First-principles data

We ran a Pourbaix diagram (r2SCAN, with tabulated energies of ions and oxides) on PtAlSi in F-43m (pH: 7) and found that its aqueous decomposition free energy ΔG_pbx at 1.23 V and pH 7 is 5.28 eV per atom, its fraction of atoms, not counting oxygen and hydrogen, that pass into solution or the gas phase at pH 7 and a potential of 1.23 V is 0.0 % and its volume of oxygen-bearing solid decomposition products relative to the original volume at 1.23 V and pH 7 is 2.4.
We ran rVV10 on an ultrathin sheet of carbon (C) in R-3m (4 layers) and found that its cleaving energy is 0.44 J/m2.
We ran LDA on a neutral Mn-site vacancy (V_Mn) (4-fold site) in Mn2NiAuSb2 in R3m (24-atom cell) and found that its mean density of states in a window of roughly ±0.4 eV centred on EF is 0.319 states/eV per atom, its spin polarization ratio near the Fermi energy is 39.87 %, its total spin moment ms of the cell is 29.03 Bohr magnetons and its maximum atom-resolved spin moment is 3.938 Bohr magnetons.
When hcp titanium is calculated with MEAM (force field) (remark: without LO-TO splitting), the maximum zone-center phonon frequency (no LO-TO splitting) is 257 cm⁻¹.
We ran r2SCAN+U on CsMnTiOF5 in Imma and found that its maximum local magnetic moment is 4.22 Bohr magnetons, its magnetization is 0.00 T and its energy of the lowest non-ferromagnetic order relative to the ferromagnetic state is -7 meV per magnetic atom.
When ZrMn2Pt3Sb3 in Imm2 (double counting: fixed, kelvin: 600) is calculated with PBEsol+DMFT at 600 K with a fixed double counting, the magnetic-ion contribution to the states at the poorer edge of the DMFT gap (0 if there is no gap or a wide band sets it) is 0.0 %.
We ran r2SCANh on KNaO in Fddd and found that its volume is 17.6 Å³/atom.
When alpha-lithium aluminium oxide in R-3m (-1.5% uniaxial strain along [0001]) is calculated with PET-OMat-S (machine-learned potential), the lowest optical phonon frequency at Γ (imaginary shown as negative) is 244.6 cm⁻¹, the average κL at 300 K is 19.92 W m-1 K-1, the κL (⊥ c, 300 K) is 24.93 W m-1 K-1, the lattice thermal conductivity in the c direction at 300 K is 9.889 W m-1 K-1 and the average κL at 300 K (isotopically pure) is 20.54 W m-1 K-1. When unstrained LiAlO2 (P41212) is measured, the thermal conductivity is 13.5 W/(m K) (300 K, experimental value quoted from Ortiz et al.).
We ran PBEsol on CaCd2P2 in P-3m1 and found that its lowest optical phonon frequency at Γ (imaginary shown as negative) is 76.34 cm⁻¹, its average κL at 300 K is 3.492 W m-1 K-1, its κL (⊥ c, 300 K) is 3.732 W m-1 K-1, its lattice thermal conductivity in the c direction at 300 K is 3.012 W m-1 K-1 and its average κL at 300 K (isotopically pure) is 3.540 W m-1 K-1.
We ran LAK on PbAl2C2 in P-3m1 and found that its enthalpy of formation is 0.33 eV per atom.
We ran PBEsol on InScN2 in P-4m2 and found that its hole conductivity effective mass (directional harmonic mean) is 1.103 m_e, its arithmetic mean of the Voigt and Reuss shear moduli is 44.05 GPa, its Young's modulus (Voigt–Reuss–Hill average) is 119.7 GPa, its elastic stiffness constant C11 is 232.5 GPa and its elastic stiffness constant C12 is 76.31 GPa.
We ran PET-OMAD-S (machine-learned potential) on magnesium silver antimonide (MgAgSb) in F-43m and found that its enthalpy of formation is -0.25 eV per atom.
We ran PBEsol on Ti2CN in P4/mmm and found that its elastic Debye temperature θD is 984.5 K.
When Cu: the Cu(111) surface with 1 Cu, 2 O and 1 S added, structure eb3f36 is calculated with r2SCAN, the total energy change from the initial state is -1.77 eV.
We ran r2SCAN+rVV10 on C16 Zr2Rh and found that its crystallographic density Dx is 8.02 g/cc, its E_compound − E_competing phases is 10 meV/atom, its cohesive energy of the solid is 6.47 eV per atom and its Fermi-level density of states is 1.37 per eV per atom.
When zinc-blende AlAs in F-43m (-1% biaxial strain in the (111) plane) is calculated with B3LYP, the calculated bandgap energy is 2.84 eV. Experimentally, unstrained AlAs (cubic, F-43m) has a band gap of 2.16 eV (indirect).